Compound	Space group	System	Method	Remark	Result	measured
Pt₅NiGeSi₂(100) surface	I-4m2	3.9-Å-thick slab	PBEsol+DMFT	-	electronic heat capacity coefficient 13.527 mJ/(mol K²)	-
TiFe₂B₄	Immm	-	DFT (r2SCAN)	-	energy above the ground-state hull 55 meV per atom; atomisation energy per atom 6.11 eV atom⁻¹; Fermi-level density of states 0.33 per eV per atom; bare Sommerfeld coefficient 5.46 mJ/(mol K²); mass density 5.76 g cm⁻³	-
Be2SnAs3	Cc	-	DFT (r2SCAN)	-	energy above the ground-state hull 87 meV per atom; atomisation energy per atom 3.39 eV atom⁻¹; Fermi-level density of states 0.33 per eV per atom; bare Sommerfeld coefficient 4.62 mJ/(mol K²); mass density 4.92 g cm⁻³; ΔHf (incl. SOC) -0.149 eV atom⁻¹	-
amorphous silicon aluminum oxynitride (Al/(Si+Al) = 0.15, N/(N+O) = 0.5)	-	-	r2SCAN+rVV10	a learned potential made the glass	phonon entropy Sph (T = 300 K) 1.38 k_B per atom; ZPE 107 meV per atom	-
La2BiTe	R-3m	-	r2SCAN+rVV10	-	energy above the ground-state hull 0.0 meV per atom; atomisation energy per atom 4.97 eV atom⁻¹; Fermi-level density of states 0.46 per eV per atom; bare Sommerfeld coefficient 4.36 mJ/(mol K²); mass density 7.27 g cm⁻³; ΔHf (incl. SOC) -1.583 eV atom⁻¹	-
FeCoSn₂	P2/m	-	DFT (r2SCAN)	-	energy above the ground-state hull 178 meV per atom; atomisation energy per atom 3.91 eV atom⁻¹; Fermi-level density of states 0.38 per eV per atom; bare Sommerfeld coefficient 3.52 mJ/(mol K²); mass density 8.26 g cm⁻³; ΔHf (incl. SOC) 0.070 eV atom⁻¹	-
Cu₂RhCl₆	P-1	-	r2SCAN+rVV10	-	energy above the ground-state hull 45 meV per atom; atomisation energy per atom 3.23 eV atom⁻¹; Fermi-level density of states 0.67 per eV per atom; bare Sommerfeld coefficient 14.31 mJ/(mol K²); mass density 3.95 g cm⁻³	-
Hf₂CrIr	P4/mmm	-	PBEsol+DMFT	-	electronic heat capacity coefficient 11.812 mJ/(mol K²)	-
Mn₅C₂	C2/c	-	DFT (r2SCAN)	-	S_vib(50 K) 6.3 J/(mol K); S_vib(100 K) 34.3 J/(mol K); S_vib(200 K) 100.1 J/(mol K); S_vib(298 K) 154.7 J/(mol K); S_vib(600 K) 264.6 J/(mol K); S_vib(1000 K) 351.4 J/(mol K)	-
RhSn₂	Cmce	-	DFT (r2SCAN)	-	S_vib(50 K) 13.5 J/(mol K); S_vib(100 K) 43.5 J/(mol K); S_vib(200 K) 87.6 J/(mol K); S_vib(298 K) 115.8 J/(mol K); S_vib(600 K) 167.4 J/(mol K); S_vib(1000 K) 205.2 J/(mol K)	-
CdMn₃Br₈	R-3m	-	r2SCAN+U+rVV10	-	S_vib(50 K) 83 J/(mol K); S_vib(100 K) 214 J/(mol K); S_vib(200 K) 395 J/(mol K); S_vib(298 K) 509 J/(mol K); S_vib(600 K) 715 J/(mol K); S_vib(1000 K) 868 J/(mol K)	-
MgSn2O3	Pnma	-	DFT (r2SCAN)	-	S_vib(50 K) 13.8 J/(mol K); S_vib(100 K) 42.0 J/(mol K); S_vib(200 K) 97.2 J/(mol K); S_vib(298 K) 142.2 J/(mol K); S_vib(600 K) 236.4 J/(mol K); S_vib(1000 K) 310.2 J/(mol K)	-
Ca₄Mg₃Zn	P4/mmm	-	DFT (r2SCAN)	-	energy above the ground-state hull 26 meV per atom; atomisation energy per atom 1.98 eV atom⁻¹; Fermi-level density of states 0.73 per eV per atom; bare Sommerfeld coefficient 13.68 mJ/(mol K²); mass density 2.10 g cm⁻³	-
La₂YBi₃	Immm	-	r2SCAN+rVV10	-	energy above the ground-state hull 14 meV per atom; atomisation energy per atom 4.64 eV atom⁻¹; Fermi-level density of states 0.10 per eV per atom; bare Sommerfeld coefficient 1.38 mJ/(mol K²); mass density 7.94 g cm⁻³; ΔHf (incl. SOC) -1.226 eV atom⁻¹	-
Ru2Co2Ag	I4mm	on the lattice of Ru2Co2Cu	PBEsol+DMFT	-	electronic heat capacity coefficient 22.915 mJ/(mol K²)	-
rhombohedral perovskite LaAlO₃	-	-	DFT (r2SCAN)	-	S_vib(50 K) 5.0 J/(mol K); S_vib(100 K) 20.5 J/(mol K); S_vib(200 K) 56.5 J/(mol K); S_vib(298 K) 90.0 J/(mol K); S_vib(600 K) 164.0 J/(mol K); S_vib(1000 K) 224.5 J/(mol K)	-
Ru₂Co₅	R-3m	-	PBEsol+DMFT	-	electronic heat capacity coefficient 87.71 mJ/(mol K²)	-
In₂Se₅	I4/m	-	r2SCAN+rVV10	-	S_vib(50 K) 49.0 J/(mol K); S_vib(100 K) 119.7 J/(mol K); S_vib(200 K) 221.2 J/(mol K); S_vib(298 K) 287.0 J/(mol K); S_vib(600 K) 406.7 J/(mol K); S_vib(1000 K) 494.9 J/(mol K)	-
PdSiS₃	C2/m	-	r2SCAN+rVV10	-	S_vib(50 K) 12.0 J/(mol K); S_vib(100 K) 37.0 J/(mol K); S_vib(200 K) 85.5 J/(mol K); S_vib(298 K) 124.5 J/(mol K); S_vib(600 K) 203.5 J/(mol K); S_vib(1000 K) 265.5 J/(mol K)	-
VRuRh4	Cmmm	-	DFT (r2SCAN)	-	energy above the ground-state hull 46 meV per atom; atomisation energy per atom 5.70 eV atom⁻¹; Fermi-level density of states 0.88 per eV per atom; bare Sommerfeld coefficient 12.42 mJ/(mol K²); mass density 11.53 g cm⁻³	-
La2Cu3GaSn4	P-4m2	-	DFT (r2SCAN)	-	energy above the ground-state hull 32 meV per atom; atomisation energy per atom 4.02 eV atom⁻¹; Fermi-level density of states 0.24 per eV per atom; bare Sommerfeld coefficient 5.7 mJ/(mol K²); mass density 7.61 g cm⁻³; ΔHf (incl. SOC) -0.481 eV atom⁻¹	-
SnGe₂O₆	C2/c	-	DFT (r2SCAN)	-	heat capacity at constant volume (50 K) 26.1 J/(mol K); heat capacity at constant volume (100 K) 68.4 J/(mol K); heat capacity at constant volume (200 K) 126.9 J/(mol K); heat capacity at constant volume (298 K) 160.2 J/(mol K); heat capacity at constant volume (600 K) 201.6 J/(mol K); heat capacity at constant volume (1000 K) 216.0 J/(mol K)	-
Ca₂Ni₃Cu₄	Fmmm	-	DFT (r2SCAN)	-	energy above the ground-state hull 44 meV per atom; atomisation energy per atom 3.82 eV atom⁻¹; Fermi-level density of states 0.45 per eV per atom; bare Sommerfeld coefficient 9.54 mJ/(mol K²); mass density 6.44 g cm⁻³	-
Li2MnSiO4	Pmn21	-	r2SCAN+U	-	S_vib(50 K) 5.6 J/(mol K); S_vib(100 K) 23.2 J/(mol K); S_vib(200 K) 71.2 J/(mol K); S_vib(298 K) 119.2 J/(mol K); S_vib(600 K) 230.4 J/(mol K); S_vib(1000 K) 325.6 J/(mol K)	-
Mg₃IrO₆	R-3	-	r2SCAN, quasi-harmonic to first order, at constant pressure, with the electrons' part, if any	-	r2SCAN-calculated heat capacity Cp at 300 K 190 J/(mol K)	-
CaVO₃	R-3c	-	PBEsol+DMFT	-	electronic heat capacity coefficient 8.140 mJ/(mol K²)	CaVO3 (Pnma): Sommerfeld coefficient 9.25 mJ/(mol K²) (below 20 K, by heat-pulse calorimetry, on a polycrystal)
GaAl₃Sb₄	P-4m2	-	DFT (PBEsol)	-	lowest zone-center optical phonon frequency (negative if imaginary) 52.88 1/cm; directionally averaged linear coefficient of thermal expansion (CTE) at 300 K 4.635 ×10⁻⁶ K⁻¹; Grüneisen parameter at 300 K 0.564; Cp (300 K) 184.72 J/(mol K); entropy at 298.15 K 277.12 J/(mol K)	-
LaZn4Ga2	Cmmm	-	DFT (r2SCAN)	-	energy above the ground-state hull 57 meV per atom; atomisation energy per atom 2.59 eV atom⁻¹; Fermi-level density of states 0.30 per eV per atom; bare Sommerfeld coefficient 4.97 mJ/(mol K²); mass density 7.12 g cm⁻³	-
Ba₆NiPdAu₂	R3	-	DFT (r2SCAN)	-	energy above the ground-state hull 87 meV per atom; atomisation energy per atom 3.17 eV atom⁻¹; Fermi-level density of states 0.47 per eV per atom; bare Sommerfeld coefficient 11.2 mJ/(mol K²); mass density 5.56 g cm⁻³; ΔHf (incl. SOC) -0.385 eV atom⁻¹	-
BaMo₂O₂(P₂O₇)₂	P2₁/c	-	r2SCAN+U	-	S_vib(50 K) 39 J/(mol K); S_vib(100 K) 120 J/(mol K); S_vib(200 K) 276 J/(mol K); S_vib(298 K) 409 J/(mol K); S_vib(600 K) 715 J/(mol K); S_vib(1000 K) 980 J/(mol K)	-
CuNbO₃F	P-1	-	DFT (r2SCAN)	-	heat capacity at constant volume (50 K) 18.0 J/(mol K); heat capacity at constant volume (100 K) 49.8 J/(mol K); heat capacity at constant volume (200 K) 94.2 J/(mol K); heat capacity at constant volume (298 K) 115.8 J/(mol K); heat capacity at constant volume (600 K) 138.6 J/(mol K); heat capacity at constant volume (1000 K) 145.2 J/(mol K)	-
Nb12MnAl3	Pmmm	-	DFT (r2SCAN)	-	energy above the ground-state hull 15 meV per atom; atomisation energy per atom 5.88 eV atom⁻¹; Fermi-level density of states 0.98 per eV per atom; bare Sommerfeld coefficient 37.0 mJ/(mol K²); mass density 7.50 g cm⁻³	-